[HSE06 + SOC] Bi2Te3-type In₂Te₃ (R-3m): Seebeck coefficient S_a of the undoped material at 300 K = -2 uV/K, Seebeck coefficient S_a of the undoped material at 900 K = -18 uV/K, c-axis Seebeck coefficient α_c (undoped, T = 600 K) = 28 uV/K, c-axis Seebeck coefficient α_c (undoped, T = 900 K) = 35 uV/K
[r²SCAN] SrNi3Au2 (P6/mmm): reflectance at 450 nm = 53 %, reflectance at 550 nm = 56 %, reflectance at 633 nm = 57 %, reflectance at 650 nm = 58 %
[r²SCAN] MnGa2 (P4/mmm): ρλ along the worst axis = 15.0 ×10⁻¹⁶ Ω m²
[r2SCAN+rVV10] La₁₀Ge₃Se₇ (C2/m): shortest La–Ge bond length = 3.02 Å, shortest La–Se bond length = 3.06 Å
[r²SCAN] Na₂CO₃ (C2/m): shortest C–O bond length = 1.29 Å, shortest Na–O bond length = 2.28 Å
[r2SCAN+U] CoCr₂Ti₃(PO₄)₆ (P1): electric field gradient V_zz at Co = 9.59 ×10²¹ V/m², asymmetry parameter of the electric field gradient at Co = 0.28, absolute value of the nuclear quadrupole coupling constant of cobalt = 97.4 MHz, position of the highest-frequency peak in the cobalt NQR spectrum = 20.7 MHz
[r2SCAN with HSE06 band edges] Al₂(CN₂)₃ (R-3c), Ga(Al), in equilibrium with the competing phases the host would decompose into: defect formation energy of the 0 charge state for E_F at the valence band edge = 0.62 eV, defect formation energy of the -1 charge state for E_F at the valence band edge = 4.80 eV, defect formation energy of the -2 charge state for E_F at the valence band edge = 9.51 eV
[r²SCAN] Na₃Ag₃CdCl₈ (R-3m): E above hull = 6 meV atom⁻¹, cohesion energy = 2.92 eV/atom, mass per unit volume = 3.77 g cm⁻³
[r2SCAN+rVV10] C₇H₁₃ClOPdS (P-1): Pd 4d electron count per atom (filled states) = 8.9, barycentre of the filled part of the Pd 4d band referenced to the valence band edge E_v = -1.67 eV, H 1s electron count per atom (filled states) = 0.7, barycentre of the filled part of the H 1s band referenced to the valence band edge E_v = -5.33 eV, C 2p electron count per atom (filled states) = 2.9, barycentre of the filled part of the C 2p band referenced to the valence band edge E_v = -5.03 eV
[r²SCAN] Ca4ZnSn2 (R-3m): ΔH_f = -0.6 eV/atom
[GFN1-xTB (tight binding)] dhcp Pd (P63/mmc): cell volume per atom = 16 A^3/atom [experiment: Pd (Fm-3m): volume 14.71 Å³/atom (diffraction)]
[r2SCAN+rVV10] CdAs₂ (P4₁2₁2): Cd c-axis RMS displacement at 298 K = 0.124 Å, r.m.s. amplitude of thermal vibration of Cd transverse to the c-axis at T = 298 K = 0.130 Å, As c-axis RMS displacement at 298 K = 0.112 Å, r.m.s. amplitude of thermal vibration of As transverse to the c-axis at T = 298 K = 0.107 Å
[r²SCAN] CoIn₂SnO₆ (R3): shortest Sn–O bond length = 2.04 Å, shortest Co–O bond length = 2.06 Å, shortest In–O bond length = 2.12 Å
[r²SCAN] ordered Hf₀.₅Zr₀.₅Al₃ (I4mm): bulk modulus = 112 GPa
[r²SCAN] Fr₄RbHg₃F₁₂ (Im-3m): total magnetic moment per atom = 0.1 μB per atom
[r2SCAN+rVV10] tetragonal Cu₂CdGeTe₄(001) on a cubic CsPbCl₃(100) substrate: work of separation = 0.34 J m-2, d_min (film–substrate) = 2.33 Å, interfacial dipole energy = 0.66 eV